| Compound | Symmetry | Case | Functional | Volume [Å³/atom] | observed |
|---|---|---|---|---|---|
| KNa3Np2S6 | C2/m, #12 | - | r2SCAN | 24 | - |
| Na7CN2 | C2/m, #12 | - | r2SCAN | 25 | - |
| ScPt5Ge | P4/mmm, #123 | - | r2SCAN | 16 | - |
| Sc3P2Te | P63/mmc, #194 | - | r²SCAN+rVV10 | 21 | - |
| AgMg2Nb2O8 | P-1, #2 | - | r2SCAN | 12 | - |
| TiTaW3 | Fmm2 | - | MACE-MPA-0 (machine-learned potential) | 17 | - |
| Mg2HgZn2Se5 | I-4m2, #119 | - | r²SCAN+rVV10 | 25 | - |
| Ta2MoWSi2C6 | Cm | - | BEEF-vdW | 13 | - |
| In4S2Se3Te | Pm, #6 | at 4.5 gigapascals | PET-MAD-S 1.6+D3(BJ) (machine-learned potential) | 24 | - |
| Ca2NiRh2 | Immm | - | r2SCAN | 19 | - |
| Ti2CdI4 | C2/m, #12 | (001) biaxial strain, ε = +1.6% | SOGGA | 32 | - |
| HfFeCo4 | F-43m, #216 | - | r2SCAN | 13 | - |
| Mg5Pt | Pmma, #51 | - | r2SCAN | 21 | - |
| Sc3ZnO | Pm-3m | - | r2SCAN | 16 | - |
| Bi8Se9 | R-3m | - | r²SCAN+rVV10 | 30 | - |
| rock-salt YN | Fm-3m | - | r²SCANh | 15 | volume = 14.50 Å³/atom (diffraction) |
| Ni3Be2Si | P-3m1, #164 | - | r2SCAN | 9 | - |
| ScNb4Cu | P4/mmm, #123 | - | MS0 | 18 | - |
| Fe2HfSn | Fm-3m, #225 | - | r2SCAN | 16 | - |
| Ir2TiIn | I4/mmm, #139 | - | r2SCAN | 16 | - |
| La2Pd3As | Fmmm, #69 | - | r2SCAN | 23 | - |
| ScIr2In | Fm-3m, #225 | - | SCAN | 16 | - |
| Rb2PdSSe | Imm2, #44 | - | PET-OMat-S (machine-learned potential) | 29 | - |
| Cs2PoO3 | P-3, #147 | - | r²SCAN+rVV10 | 26 | - |